Simulation summary

| compound | symmetry | system | functional | result | experimental value |
|---|---|---|---|---|---|
| hcp magnesium | P63/mmc | at 2 GPa | LAK | V/N 21 Å³ per atom | Mg (P63/mmc) at ambient pressure: volume = 23.24 Å³/atom (diffraction) |
| Be2 H2 Th1 | Pmna | - | DFT-r2SCAN | calculated electronic band gap 0.0 eV | - |
| Al2 B1 Ga1 N4 | I-42m | -0.8% biaxial strain in the (100) plane | rVV10 | directionally averaged hole effective mass (harmonic mean) 0.611 m_0 | - |
| SnGe | F-43m | - | PET-OMAD-S (machine-learned potential) | V/N 29 Å³ per atom | - |
| Zn2OF2 | C2/c | - | rev-vdW-DF2 | ρ 5.15 g/cm³; E_hull (compound itself excluded from the hull) 72 meV atom⁻¹ | - |
| Al1 Cu1 | P63/mmc | - | DFT-PBEsol | bulk modulus K 123 GPa | - |
| Ga2 Pt1 Yb1 | Cmcm | - | DFT-r2SCAN | net magnetic moment μ 0.0 μB/atom | - |
| Cu1 Hf2 | I4/mcm | - | isotropic Eliashberg theory in PBEsol | superconducting T_c within the isotropic approximation to Eliashberg theory 8.1 K | - |
| Ge1 Li2 Zn1 | P63/mmc | - | DFT-r2SCAN | ρ 3.90 g/cm³; E_hull (compound itself excluded from the hull) -53 meV atom⁻¹; cohesive energy (E_coh) 2.51 eV per atom; total density of states (TDOS) at E_F 0.08 per eV per atom | Ge1 Li2 Zn1 (low-temperature β, Li2ZnSi type, P-3m1): density = 3.77 g/cm³ (X-ray density, X-ray diffraction) |
| As2 B1 Ga1 | P-4m2 | +2.4% biaxial strain in the (001) plane | DFT-PBEsol | S-wave velocity of the polycrystalline material 3.498 km s⁻¹; elastic Debye temperature θ_D 435.6 K | - |
| KBaCu2P2 | P-3m1 | - | DFT-r2SCAN | net magnetic moment μ 0.0 μB/atom | - |
| Al1 As1 N1 Sc1 | P3m1 | - | DFT-PBEsol | min. optical phonon freq. at Γ (imag. as negative) 134.6 cm⁻¹ | - |
| B8P7N | P3m1 | - | DFT (LDA) | directionally averaged hole effective mass (harmonic mean) 0.378 m_0 | - |
| Mg1 Si1 Sr1 | P-6m2 | - | DFT-r2SCAN | bulk modulus K 40 GPa | - |
| Zr3Al | Pm-3m | at 6 GPa | DFT-PBEsol | lattice parameter along the a axis 4.256 Å; ρ 6.476 g/cm³; nearest-neighbor distance averaged over all atoms 3.010 Å; shortest center-to-vertex distance in the Zr coordination polyhedron 3.010 Å; longest Zr bond length in the first coordination shell 3.010 Å; ΔV/V -4.978 % | Zr3Al (Cu3Au type, Pm-3m) at ambient pressure: a = 4.372 Å; Zr3Al (Pm-3m) at ambient pressure: density = 5.971 g/cm³ (X-ray density) |
| sodium cobalt oxide (NaCoO2) | I-42d | - | r2SCAN+U | formation energy from the elements -1.4 eV per atom | - |
| K1 Na1 O1 | P4/nmm | - | HSE06+D3 | formation energy from the elements -1.3 eV per atom | - |
| As2 K2 W1 | Ibam | - | DFT-r2SCAN | V/N 30 Å³ per atom | - |
| (111) diamond face strained by −0.5% with hydrogen on two thirds of its sites and OH on the rest | - | - | DFT-PBEsol | ΔE_graft 0.307 eV per site | - |
| PbSnTe2 | R-3m | - | r2SCAN+rVV10 | ρ 7.31 g/cm³; E_hull (compound itself excluded from the hull) 3 meV atom⁻¹; cohesive energy (E_coh) 3.28 eV per atom | - |
| B1 scandium antimonide | - | +1% biaxial strain in the (110) plane | DFT-r2SCAN | min. optical phonon freq. at Γ (imag. as negative) 195.8 cm⁻¹; electron-phonon coupling strength λ 0.095; mean free path l_e of conduction electrons at room temperature 30.13 nm | - |
| I2 O2 Sr2 Zn1 | Cmce | - | r2SCAN+rVV10 | formation energy from the elements -2.2 eV per atom | - |
| As1 Bi3 Cs4 Sn2 | Cm | - | DFT-r2SCAN | formation energy from the elements -0.5 eV per atom | - |
| Hg2 Sr1 Tl1 | P4/mmm | - | r2SCAN, from the optical spectrum | intraband plasma energy ħω_p 6.33 eV | - |